| compound | symmetry | system | theory | average volume per atom [A^3/atom] | experiment |
|---|---|---|---|---|---|
| B2 CoAl | Pm-3m | at 10 GPa | vdW-DF-cx | 11 | - |
| Na3YLu2S6 | C2/m | - | LDA | 21 | - |
| tetragonal GdTe$_2$O$_5$Cl | P4/mmm, #123 | - | r2SCAN+rVV10 | 14 | - |
| rhombohedral CaLa$_4$ON$_4$ | R3m, #160 | - | r2SCAN+rVV10 | 18 | - |
| monoclinic Th$_2$C$_2$N | C2/m, #12 | - | r2SCAN | 16 | - |
| cubic Rb$_2$S | - | - | rSCAN | 39 | volume 37.31 Å³/atom (diffraction) |
| tetragonal intermetallic Ta$_2$RuCu | I4/mmm, #139 | - | BLYP | 16 | - |
| tetragonal mercury indium selenide (HgIn$_2$Se$_4$) | I$\bar{4}$2m, #121 | - | r2SCAN | 29 | HgIn2Se4 (I-4): volume 28.00 Å³/atom (diffraction) |
| hexagonal intermetallic CaCu$_5$ | P6/mmm, #191 | - | PBEsol | 15 | - |
| monoclinic barium vanadium oxide (BaV$_2$O$_6$) | C2/m, #12 | - | r2SCAN+rVV10 | 13 | - |
| monoclinic TiGeSi | C2/c, #15 | - | PBEsol | 15 | - |
| cesium palladium iodide Cs2PdI4 | #123 | - | r2SCAN+rVV10 | 49 | - |